First-principles data

formula & space group & case & functional & remark & ε$_s$ & lab value \\
\hline
cubic Li$_3$Sb & Fm$\bar{3}$m, no. 225 & +2.4% equibiaxial strain in (111), other strain components zero & GGA-PBE & - & 27.1 & - \\
rhombohedral AlCl3F6 & No. 148 & - & HSE06 & - & 12.2 & - \\
orthorhombic SnGe$_3$O$_8$ & Cmmm, no. 65 & uniaxial strain ε = -1.5% along [001] & GGA-PBE & doubtful & 16.7 & - \\
orthorhombic MgF$_2$ & Imma, no. 74 & C2/m starting geometry & GGA-PBE & - & 3.5 & MgF2 (P42/mnm): static permittivity = 5.1 (hundreds of MHz to tens of GHz) \\
monoclinic Be$_2$P$_2$O$_7$ & C2/m, no. 12 & - & r2SCAN+rVV10 & - & 4.3 & - \\
orthorhombic Ba$_2$Sc$_2$O$_5$ & Pbam, no. 55 & - & r²SCAN & - & 17.8 & - \\
orthorhombic ThO(CO$_3$) & Amm2, no. 38 & - & r2SCAN+rVV10 & - & 18.3 & - \\
tetragonal ZrO$_2$ & - & - & GGA-PBE & - & 92.2 & static permittivity = 26 (tetragonal, ceramic, 298 K, at 100 kHz) \\
rhombohedral LiSbS$_3$ & R3c, no. 161 & - & GGA-PBE & doubtful & 31.1 & - \\
tetragonal MgBeF$_4$ & I$\bar{4}$, no. 82 & - & r²SCAN & - & 2.6 & - \\
monoclinic Na$_2$NbSbO$_6$ & P2$_1$/c, no. 14 & - & r²SCAN & - & 25.5 & - \\
wurtzite AlSb & P63mc & +2.4% biaxial strain in the (11-20) plane & GGA-PBE & doubtful & 13.8 & unstrained AlSb (F-43m): static permittivity = 12.04 \\